Compound; Symmetry; Case; Functional; Mean atomic volume [A^3/atom]; experiment
Ca3NSb; Pm-3m; at 4.5 GPa; AM05; 20.9; Ca3NSb (Pm-3m) at ambient pressure: volume 22.87 Å³/atom (diffraction)
C6F4Br2; P21/c, #14; -; PET-MAD-S 1.6+D3(BJ) (machine-learned potential); 16.0; -
KTiO(OH)3; P213, #198; -; hybrid DFT (HSE06); 14.0; -
Ta2Tl; I4/mmm, #139; -; optB88-vdW; 19.9; -
BaPbSn; P21/m, #11; -; r2SCAN+rVV10; 36.1; -
Yb(NH2)2; I41/amd, #141; -; DFT (r2SCAN); 9.8; volume 10.04 Å³/atom (293 K, diffraction)
Cs2ErAlO4; I-4, #82; -; PBE0; 20.0; -
antifluorite dimagnesium silicide; -; -; PBE0; 21.1; volume 21.22 Å³/atom (diffraction)
Na2SrThCl8; P2/m; -; r2SCAN+rVV10; 29.3; -
Y8ON; C2, #5; +1.5% (010) biaxial strain; DFT (PBEsol); 28.0; -
Sr2ZnP2; Cmc21, #36; -; HSEsol; 24.6; -
Cu2MnTiS4; I-42m, #121; -; DFT (r2SCAN); 19.2; -
FrCuCl2; Cmcm; -; r2SCAN+rVV10; 27.1; -
Li2HgSiO4; I-42m, #121; -; DFT (r2SCAN); 11.1; -
Hf2InC; R-3m; -; DFT (PBEsol); 17.2; -
SrCaMgSbAs; Cmc21, #36; -; r2SCAN+rVV10; 29.2; -
C6H5O4N3; P21/c, #14; -; r2SCAN+rVV10; 9.6; -
LaBiTe; P4/nmm, #129; -; r2SCAN+rVV10; 32.5; -
Zr5Sb3N; P63/mcm, #193; -; DFT (r2SCAN); 19.7; -
ordered W0.5Mo0.5S2; Cmm2, #35; -; r2SCAN+rVV10; 18.4; -
C13H13N3O4; Pc; -; r2SCAN+rVV10; 9.0; -
Sr3Se2I2; C2/m, #12; -; r2SCAN+rVV10; 37.7; -
CoPtNi6Si8; Pm, #6; -3% (001) biaxial strain; DFT (PBEsol); 11.9; -
BaMg2Au; Cmcm; -; vdW-DF-C09; 26.9; -
Ni3Sn-type Ni3In; -; -; DFT (r2SCAN); 12.7; -
LiCa4GaAs4; P21, #4; -; hybrid DFT (HSE06); 24.2; -
YCO; C2/m, #12; -; DFT (r2SCAN); 14.2; -
SrCu3Al5; Cmcm, #63; -; DFT (r2SCAN); 17.7; -
GdSc15O24; Pm, #6; -; DFT (r2SCAN); 11.4; -
ScInS2; R-3m, #166; -; MS-PBEl; 23.3; -
CdZn2O3; Imm2, #44; -; optB86b-vdW; 13.4; -
Co2HfIn; Fm-3m, #225; -; DFT (r2SCAN); 15.3; -